K3Ce2PaTe6 [C2/m] by r²SCAN+rVV10 → energy above hull 13 meV/atom, cohesive energy 4.26 eV/atom, states at Fermi level 0.64 per eV per atom, unenhanced Sommerfeld coefficient 18.0 mJ/(mol K²), density 5.16 g/cm³, formation energy with spin-orbit coupling -1.475 eV/atom
SrSnP [P4/nmm] by r²SCAN+rVV10 → energy above hull 0.0 meV/atom, cohesive energy 3.88 eV/atom, states at Fermi level 0.27 per eV per atom, unenhanced Sommerfeld coefficient 1.92 mJ/(mol K²), density 4.65 g/cm³, formation energy with spin-orbit coupling -0.891 eV/atom; vs measured: Sommerfeld coefficient = 2.769 mJ/(mol K²) (by heat capacity, on a single crystal)
Sc3Ga5O12 [Ia-3d] by r2SCAN → isochoric heat capacity (50 K) 42 J/(mol K), isochoric heat capacity (100 K) 142 J/(mol K), isochoric heat capacity (200 K) 292 J/(mol K), isochoric heat capacity (298 K) 374 J/(mol K), isochoric heat capacity (600 K) 460 J/(mol K), isochoric heat capacity (1000 K) 484 J/(mol K)
Ta2W2Ti [C2/m] by PBEsol+DMFT → electronic heat capacity coefficient γ 13.415 mJ/(mol K²)
Tm8CoIn3 [P63mc] by r2SCAN → energy above hull 0.0 meV/atom, states at Fermi level 0.11 per eV per atom, unenhanced Sommerfeld coefficient 3.2 mJ/(mol K²), density 9.47 g/cm³, net moment without 4f moments 0.00 μB per formula unit
Pd3AgHg2 [Cmmm] by r2SCAN → energy above hull 0.0 meV/atom, cohesive energy 2.89 eV/atom, states at Fermi level 0.23 per eV per atom, unenhanced Sommerfeld coefficient 3.30 mJ/(mol K²), density 13.48 g/cm³, formation energy with spin-orbit coupling -0.234 eV/atom
Ti4C3Sn [R-3m] by PBEsol+DMFT → electronic heat capacity coefficient γ 9.000 mJ/(mol K²)
CuHfN2 [P3m1] by PBEsol+DMFT → electronic heat capacity coefficient γ 7.048 mJ/(mol K²)
ZrPd2In [Fm-3m] by PBEsol+DMFT → electronic heat capacity coefficient γ 6.520 mJ/(mol K²)
V3Mn2Ru [P4/mmm] by r2SCAN → energy above hull 17 meV/atom, cohesive energy 4.72 eV/atom, states at Fermi level 0.63 per eV per atom, unenhanced Sommerfeld coefficient 8.88 mJ/(mol K²), density 7.53 g/cm³
HfZrPt [P4/mmm] by r2SCAN → energy above hull 50 meV/atom, cohesive energy 6.70 eV/atom, states at Fermi level 0.46 per eV per atom, unenhanced Sommerfeld coefficient 3.24 mJ/(mol K²), density 13.14 g/cm³, formation energy with spin-orbit coupling -0.780 eV/atom
Ti2SiGe [Cmmm] by PBEsol+DMFT → electronic heat capacity coefficient γ 6.312 mJ/(mol K²)
CaAg2 [P6/mmm] by r2SCAN → energy above hull 31 meV/atom, cohesive energy 2.86 eV/atom, states at Fermi level 0.35 per eV per atom, unenhanced Sommerfeld coefficient 2.46 mJ/(mol K²), density 6.07 g/cm³
Zr2O [P-3m1] by r2SCAN → lowest optical phonon at the zone centre (negative if imaginary) 117.6 cm⁻¹, mean linear thermal expansion coefficient at 300 K 7.695 10⁻⁶/K, thermal expansion coefficient across the c axis at 300 K 6.402 10⁻⁶/K, thermal expansion coefficient along the c axis at 300 K 10.28 10⁻⁶/K, mean Grüneisen parameter at 300 K 1.714, heat capacity at constant pressure at 300 K 68.28 J/(mol K)
VRh8Pt2 [P-1] by r2SCAN → energy above hull 45 meV/atom, cohesive energy 5.57 eV/atom, states at Fermi level 1.25 per eV per atom, unenhanced Sommerfeld coefficient 32.3 mJ/(mol K²), density 13.72 g/cm³, formation energy with spin-orbit coupling -0.162 eV/atom
TaNb2W [F-43m] by r2SCAN → energy above hull 20 meV/atom, cohesive energy 7.23 eV/atom, states at Fermi level 1.03 per eV per atom, unenhanced Sommerfeld coefficient 9.72 mJ/(mol K²), density 13.17 g/cm³, formation energy with spin-orbit coupling -0.028 eV/atom